DFT results

ZrRhIr (P63/mmc) / r2SCAN / plasma frequency 4.34 eV / rms Fermi velocity 4.32 ×10⁵ m/s / resistivity times mean free path 12.9 ×10⁻¹⁶ Ω m² / lowest plasma frequency 3.73 eV / highest plasma frequency 5.36 eV / resistivity times mean free path along best axis 8.77 ×10⁻¹⁶ Ω m²
Ca$_{2}$Cu$_{3}$Si$_{5}$ (Ibam) / r2SCAN / plasma frequency 3.92 eV / rms Fermi velocity 6.60 ×10⁵ m/s / resistivity times mean free path 23.9 ×10⁻¹⁶ Ω m² / lowest plasma frequency 1.61 eV / highest plasma frequency 5.27 eV / resistivity times mean free path along best axis 14.2 ×10⁻¹⁶ Ω m²
Zr$_{2}$ZnN (P6$_{3}$/mmc) / r2SCAN / plasma frequency 3.76 eV / rms Fermi velocity 4.85 ×10⁵ m/s / resistivity times mean free path 17.4 ×10⁻¹⁶ Ω m² / lowest plasma frequency 2.64 eV / highest plasma frequency 4.21 eV / resistivity times mean free path along best axis 14.1 ×10⁻¹⁶ Ω m²
Ba$_{2}$AgAu$_{6}$Sn (C2/m) / r2SCAN / plasma frequency 3.04 eV / rms Fermi velocity 5.24 ×10⁵ m/s / resistivity times mean free path 29.9 ×10⁻¹⁶ Ω m² / lowest plasma frequency 2.04 eV / highest plasma frequency 3.63 eV / resistivity times mean free path along best axis 22.1 ×10⁻¹⁶ Ω m²
Ru2NbAl (Fm-3m) / r2SCAN / plasma frequency 0.90 eV / rms Fermi velocity 3.58 ×10⁵ m/s / resistivity times mean free path 223 ×10⁻¹⁶ Ω m²
BaYCoMnO$_{5}$ (P4mm) / r2SCAN+U / plasma frequency 2.30 eV / rms Fermi velocity 4.85 ×10⁵ m/s / resistivity times mean free path 46.3 ×10⁻¹⁶ Ω m² / lowest plasma frequency 0.05 eV / highest plasma frequency 2.82 eV / resistivity times mean free path along best axis 30.9 ×10⁻¹⁶ Ω m²
LiPd$_{2}$Sn (Fm$\bar{3}$m) / r2SCAN / plasma frequency 7.62 eV / rms Fermi velocity 9.65 ×10⁵ m/s / resistivity times mean free path 8.29 ×10⁻¹⁶ Ω m²
TaCuGe$_{2}$ (P4/nmm) / r2SCAN / plasma frequency 2.18 eV / rms Fermi velocity 3.52 ×10⁵ m/s / resistivity times mean free path 41.0 ×10⁻¹⁶ Ω m² / lowest plasma frequency 1.71 eV / highest plasma frequency 2.38 eV / resistivity times mean free path along best axis 34.7 ×10⁻¹⁶ Ω m²
TaNbMn$_{4}$ (P$\bar{3}$m1) / r2SCAN / plasma frequency 2.00 eV / rms Fermi velocity 1.73 ×10⁵ m/s / resistivity times mean free path 23.5 ×10⁻¹⁶ Ω m² / lowest plasma frequency 1.83 eV / highest plasma frequency 2.29 eV / resistivity times mean free path along best axis 18.0 ×10⁻¹⁶ Ω m²
orthorhombic URe$_{2}$ / r2SCAN / plasma frequency 3.04 eV / rms Fermi velocity 2.33 ×10⁵ m/s / resistivity times mean free path 14.2 ×10⁻¹⁶ Ω m² / lowest plasma frequency 2.74 eV / highest plasma frequency 3.25 eV / resistivity times mean free path along best axis 12.7 ×10⁻¹⁶ Ω m²
CoNi$_{4}$Ir (P$\bar{1}$) / r2SCAN / plasma frequency 4.51 eV / rms Fermi velocity 3.33 ×10⁵ m/s / resistivity times mean free path 10.2 ×10⁻¹⁶ Ω m² / lowest plasma frequency 3.68 eV / highest plasma frequency 5.03 eV / resistivity times mean free path along best axis 8.21 ×10⁻¹⁶ Ω m²
Cu$_{7}$S$_{4}$ (Pnma) / r2SCAN / plasma frequency 1.82 eV / rms Fermi velocity 2.22 ×10⁵ m/s / resistivity times mean free path 35.3 ×10⁻¹⁶ Ω m² / lowest plasma frequency 1.09 eV / highest plasma frequency 2.62 eV / resistivity times mean free path along best axis 17.5 ×10⁻¹⁶ Ω m²
Mg$_{3}$Rh$_{2}$Cu (P4/mmm) / r2SCAN / plasma frequency 5.31 eV / rms Fermi velocity 7.07 ×10⁵ m/s / resistivity times mean free path 12.9 ×10⁻¹⁶ Ω m² / lowest plasma frequency 5.18 eV / highest plasma frequency 5.57 eV / resistivity times mean free path along best axis 12.9 ×10⁻¹⁶ Ω m²
Ba$_{2}$PdRuO$_{6}$ (I4/m) / r2SCAN / plasma frequency 1.82 eV / rms Fermi velocity 2.42 ×10⁵ m/s / resistivity times mean free path 36.4 ×10⁻¹⁶ Ω m² / lowest plasma frequency 0.39 eV / highest plasma frequency 2.21 eV / resistivity times mean free path along best axis 24.6 ×10⁻¹⁶ Ω m²
Sc$_{3}$Au$_{2}$Ga$_{4}$ (C2/m) / r2SCAN / plasma frequency 3.17 eV / rms Fermi velocity 4.11 ×10⁵ m/s / resistivity times mean free path 22.2 ×10⁻¹⁶ Ω m² / lowest plasma frequency 2.61 eV / highest plasma frequency 3.90 eV / resistivity times mean free path along best axis 15.0 ×10⁻¹⁶ Ω m²
Sc$_{2}$CoNiAl (Imm2) / r2SCAN / plasma frequency 4.28 eV / rms Fermi velocity 4.06 ×10⁵ m/s / resistivity times mean free path 11.6 ×10⁻¹⁶ Ω m² / lowest plasma frequency 2.75 eV / highest plasma frequency 5.82 eV / resistivity times mean free path along best axis 7.02 ×10⁻¹⁶ Ω m²
K$_{2}$AgPbF$_{6}$ (P2$_{1}$/c) / r2SCAN / plasma frequency 2.14 eV / rms Fermi velocity 4.12 ×10⁵ m/s / resistivity times mean free path 44.3 ×10⁻¹⁶ Ω m² / lowest plasma frequency 2.09 eV / highest plasma frequency 2.19 eV / resistivity times mean free path along best axis 42.6 ×10⁻¹⁶ Ω m²
Ni$_{3}$S$_{2}$ (P$\bar{4}$2$_{1}$m) / r2SCAN / plasma frequency 2.85 eV / rms Fermi velocity 2.48 ×10⁵ m/s / resistivity times mean free path 16.5 ×10⁻¹⁶ Ω m² / lowest plasma frequency 2.15 eV / highest plasma frequency 3.89 eV / resistivity times mean free path along best axis 9.07 ×10⁻¹⁶ Ω m²
Ba$_{2}$MgAu$_{3}$ (Fmmm) / r2SCAN / plasma frequency 4.12 eV / rms Fermi velocity 5.12 ×10⁵ m/s / resistivity times mean free path 17.1 ×10⁻¹⁶ Ω m² / lowest plasma frequency 3.06 eV / highest plasma frequency 4.56 eV / resistivity times mean free path along best axis 14.6 ×10⁻¹⁶ Ω m²
MnIBr4 (C2/c) / r2SCAN+U+rVV10 / plasma frequency 1.08 eV / rms Fermi velocity 2.02 ×10⁵ m/s / resistivity times mean free path 92.0 ×10⁻¹⁶ Ω m² / lowest plasma frequency 0.56 eV / highest plasma frequency 1.41 eV / resistivity times mean free path along best axis 57.5 ×10⁻¹⁶ Ω m²
La$_{2}$CuSn (P2$_{1}$/m) / r2SCAN / plasma frequency 1.78 eV / rms Fermi velocity 2.54 ×10⁵ m/s / resistivity times mean free path 41.8 ×10⁻¹⁶ Ω m² / lowest plasma frequency 1.52 eV / highest plasma frequency 1.93 eV / resistivity times mean free path along best axis 36.1 ×10⁻¹⁶ Ω m²
Ni$_{3}$B (Pnma) / r2SCAN / plasma frequency 3.49 eV / rms Fermi velocity 2.56 ×10⁵ m/s / resistivity times mean free path 10.9 ×10⁻¹⁶ Ω m² / lowest plasma frequency 2.73 eV / highest plasma frequency 3.82 eV / resistivity times mean free path along best axis 8.82 ×10⁻¹⁶ Ω m²
BaAu$_{3}$In$_{3}$ (Pmmn) / r2SCAN / plasma frequency 4.34 eV / rms Fermi velocity 6.81 ×10⁵ m/s / resistivity times mean free path 19.2 ×10⁻¹⁶ Ω m² / lowest plasma frequency 3.77 eV / highest plasma frequency 4.97 eV / resistivity times mean free path along best axis 14.4 ×10⁻¹⁶ Ω m²
Co$_{3}$RhGa$_{4}$ (Pmmm) / r2SCAN / plasma frequency 3.79 eV / rms Fermi velocity 4.76 ×10⁵ m/s / resistivity times mean free path 18.5 ×10⁻¹⁶ Ω m² / lowest plasma frequency 3.63 eV / highest plasma frequency 4.07 eV / resistivity times mean free path along best axis 15.4 ×10⁻¹⁶ Ω m²
Eu$_{2}$Ge (Pnma) / r2SCAN / plasma frequency 0.64 eV / rms Fermi velocity 1.63 ×10⁵ m/s / resistivity times mean free path 216 ×10⁻¹⁶ Ω m² / lowest plasma frequency 0.61 eV / highest plasma frequency 0.70 eV / resistivity times mean free path along best axis 204 ×10⁻¹⁶ Ω m²
Pd2PtTe6 (C2/m) / r2SCAN+rVV10 / plasma frequency 3.38 eV / rms Fermi velocity 5.63 ×10⁵ m/s / resistivity times mean free path 25.6 ×10⁻¹⁶ Ω m² / lowest plasma frequency 2.87 eV / highest plasma frequency 3.74 eV / resistivity times mean free path along best axis 20.7 ×10⁻¹⁶ Ω m²
Zr5InBi3 (P63/mcm) / r2SCAN / plasma frequency 2.14 eV / rms Fermi velocity 3.20 ×10⁵ m/s / resistivity times mean free path 36.9 ×10⁻¹⁶ Ω m² / lowest plasma frequency 2.09 eV / highest plasma frequency 2.22 eV / resistivity times mean free path along best axis 35.3 ×10⁻¹⁶ Ω m²
CaCuAlGe$_{2}$ (I$\bar{4}$m2) / r2SCAN / plasma frequency 3.91 eV / rms Fermi velocity 5.44 ×10⁵ m/s / resistivity times mean free path 19.8 ×10⁻¹⁶ Ω m² / lowest plasma frequency 3.74 eV / highest plasma frequency 4.00 eV / resistivity times mean free path along best axis 18.9 ×10⁻¹⁶ Ω m²
Sr$_{2}$Pd$_{2}$In (Immm) / r2SCAN / plasma frequency 4.05 eV / rms Fermi velocity 6.07 ×10⁵ m/s / resistivity times mean free path 19.9 ×10⁻¹⁶ Ω m² / lowest plasma frequency 2.63 eV / highest plasma frequency 5.39 eV / resistivity times mean free path along best axis 12.7 ×10⁻¹⁶ Ω m²
HgSn$_{2}$Bi$_{2}$ (C2/m) / r2SCAN+rVV10 / plasma frequency 7.54 eV / rms Fermi velocity 11.2 ×10⁵ m/s / resistivity times mean free path 10.3 ×10⁻¹⁶ Ω m² / lowest plasma frequency 7.06 eV / highest plasma frequency 8.24 eV / resistivity times mean free path along best axis 9.05 ×10⁻¹⁶ Ω m²
Pd$_{2}$Si (R$\bar{3}$m) / r2SCAN / plasma frequency 6.14 eV / rms Fermi velocity 10.0 ×10⁵ m/s / resistivity times mean free path 13.3 ×10⁻¹⁶ Ω m² / lowest plasma frequency 5.69 eV / highest plasma frequency 6.35 eV / resistivity times mean free path along best axis 12.7 ×10⁻¹⁶ Ω m²; vs experiment: Pd2Si (P-62m): plasma energy 2.8 eV (Drude fit to optical constants)
Ca$_{2}$MgGa$_{3}$ (Cm) / r2SCAN / plasma frequency 3.58 eV / rms Fermi velocity 6.13 ×10⁵ m/s / resistivity times mean free path 24.0 ×10⁻¹⁶ Ω m² / lowest plasma frequency 2.55 eV / highest plasma frequency 4.03 eV / resistivity times mean free path along best axis 19.1 ×10⁻¹⁶ Ω m²